1. diamond-cubic germanium, sulfur at a substitutional site adjacent to aluminum at a substitutional site: hybrid DFT (HSE06) transition level above valence band (+1/0) 0.53 eV, transition level below conduction band (+1/0) 0.22 eV, transition level above valence band (0/-1) 0.61 eV, transition level below conduction band (0/-1) 0.14 eV
2. skutterudite iridium triantimonide: DFT (r2SCAN) bulk over shear modulus 1.57, longitudinal sound speed 4.68 km/s, transverse sound speed 2.75 km/s, mean sound speed 3.04 km/s, Debye temperature 309 K, minimum lattice thermal conductivity 0.66 W/(m K) [experiment: longitudinal speed of sound 4675 m/s, or 4.675 km/s (skutterudite, 298 K, ultrasonic), transverse speed of sound 2717 m/s (skutterudite, 298 K, ultrasonic), mean speed of sound 3.015 km/s, Debye temperature 303 K (skutterudite)]
3. In₀.₆₈₇₅Al₀.₃₁₂₅As₀.₃₁₂₅P₀.₆₈₇₅/Al₀.₃₁₂₅Ga₀.₆₈₇₅As₀.₈₇₅P₀.₁₂₅, (001) orientation, at the in-plane lattice constant of In₀.₆₂₅Al₀.₃₇₅P: HSE06+SOC electron barrier from the first layer into the second 0.115 eV, hole barrier from the first layer into the second -0.242 eV, calculated first layer's gap 1.741 eV, calculated second layer's gap 1.614 eV
4. beta-tin tetraborate, electron transport: HSE06+SOC highest power factor over relaxation time (300 K) 3.2 ×10¹⁰ W/(m K² s), highest power factor over relaxation time (600 K) 9.3 ×10¹⁰ W/(m K² s), highest power factor over relaxation time (900 K) 16 ×10¹⁰ W/(m K² s)
5. Ag4Sn3Se8 in R-3m: r2SCAN+rVV10 vibrational free energy (50 K) 20 meV/atom, vibrational free energy (100 K) 13 meV/atom, vibrational free energy (200 K) -14 meV/atom, vibrational free energy (298 K) -54 meV/atom, vibrational free energy (600 K) -219 meV/atom, vibrational free energy (1000 K) -497 meV/atom
6. PbSeBr6 in R-3: r2SCAN+rVV10 nearest neighbours (Se–Br) 2.59 Å, nearest neighbours (Pb–Br) 3.03 Å
7. Sr2Ru2Ga3 in C2/m: DFT (r2SCAN) elastic constant (C44) 76.2 GPa, elastic constant (C55) 32.8 GPa, elastic constant (C66) 24.2 GPa, elastic constant (C15) -8.8 GPa, elastic constant (C25) 16.9 GPa, elastic constant (C35) 21.7 GPa
8. Tc-Fe-Al compound TcFeAl in I4mm: DFT (r2SCAN) largest atomic moment 2.28 μB, magnetisation 0.00 T, size of the spin polarisation at Fermi level 0.00 %, lead of parallel spins over the best other order -124 meV per magnetic atom
9. Zr-Co-Cu-Al compound Zr₃Co₂CuAl₃ in P6̄2m: DFT (r2SCAN) shear modulus 86.6 GPa, Young's modulus 215 GPa, Poisson ratio 0.24, density 6.16 g/cm³, hydrostatic bulk modulus 137 GPa, universal anisotropy index 0.48
10. MgSc3In2 in P-3m1: DFT-PBEsol bulk modulus 68 GPa
11. Ca-La-Ni-Pt compound Ca₂LaNi₃Pt₆ in R3̄m: r2SCAN+SOC orbital moments (spins along a, Pt) 0.030 μB
12. Rh-Cu-Al compound RhCuAl₂ in P4/mmm: DFT (r2SCAN) lowest optical phonon at the zone centre (negative if imaginary) 101.2 cm⁻¹
13. BaIrGeO₆ in P312, under biaxial strain of +2% in the (0001) plane: DFT (r2SCAN) volume 15.0 Å³ per atom
14. copper thorium antimonide Cu₂ThSb₂ in P3̄m1: r2SCAN+D3(BJ)-ATM+SOC calculated band gap 0.00 eV
15. Mg₄Nb₂O₉(0001) with a Pt₂B(0001) overlayer: r2SCAN+rVV10 (remark: this method failed a lab check: work of separation) work of separation 0.96 J/m²
16. ZnSnSb₂(110)/CuAlTe₂(110) interface, coincidence cell 3: r2SCAN+rVV10 with dielectric-dependent hybrid r2SCAN band edges (remark: this method missed its lab check) valence offset (film less substrate) 0.72 eV, conduction offset (film less substrate) -1.20 eV